r²SCAN gives Ir2LaB2 (No. 70) an incompressibility of 197 GPa.
r²SCAN+rVV10 gives C10H14B2Cl4N2O4Pt (P-1) a minimum platinum–chlorine bond distance d_min of 2.31 angstrom.
r²SCAN predicts that Cu2Ag2AuZn2 (C2/m) has a formation enthalpy of -0.05 eV per atom.
HSE06 + spin-orbit coupling gives half-Heusler IrTiAs (No. 216) a S (undoped, τ ∝ 1/DOS, 900 K) of -636 uV/K.
Measurements on CrKF3 (I4/mcm) find a volume of 14.69 Å³/atom (diffraction). r²SCAN+U gives tetragonal perovskite CrKF3 a mean atomic volume of 14.7 Å^3/atom.
PET-OMAD-S (machine-learned potential) predicts that PtCu4Ag2 (No. 44) (uniaxially strained by +3.6% along [100]) has a mean atomic volume of 13.5 Å^3/atom.
r²SCAN predicts that Co12Ge4C (No. 123) has a minimum cobalt–carbon bond distance d_min of 1.83 angstrom, a d_NN(Co–Co) of 2.44 angstrom and a minimum cobalt–germanium bond distance d_min of 2.44 angstrom.
HSE gives B_Mg–Ti_Mg in MgO (No. 225) (remark: B_Mg–Ti_Mg(-3) can rearrange into a lower defect; B_Mg–Ti_Mg(-3) has rearranged away from the named sites; the host may rearrange around B_Mg–Ti_Mg(-3); some electrons of B_Mg–Ti_Mg(-3) may be the host's own; B_Mg–Ti_Mg can rearrange into a lower defect; some electrons of B_Mg(-2) may be the host's own) an E_bind (> 0 is attractive) for B_Mg^{2-} + Ti_Mg^{0} + e⁻ ⇌ (B_Mg–Ti_Mg)^{3-} of 1.76 eV.
r²SCAN predicts that ordered Mg0.5Zn0.5Ag (No. 225) has a dominant Raman mode frequency of 98 cm^-1.
r²SCAN gives Au2Co3Ta2 (No. 166) a Ta 5d projected DOS at the Fermi level (states/eV per Ta atom) of 0.49, a Co 3d projected DOS at the Fermi level (states/eV per Co atom) of 0.45 and an Au 5d projected DOS at the Fermi level (states/eV per Au atom) of 0.10.
r²SCAN predicts that Al5AgLa (No. 123) has a shear modulus of 43.9 GPa, an elastic modulus of 109 GPa, a Poisson's ratio (μ) of 0.24, a ρ of 4.44 g/cc, a bulk modulus B of 70.5 GPa and a universal anisotropy factor A_U of 0.25.
r²SCAN gives IrNb8 (No. 69) a real part of the dielectric constant at a wavelength of 633 nm of -8.3 and an imaginary permittivity ε″ at 633 nm of 34.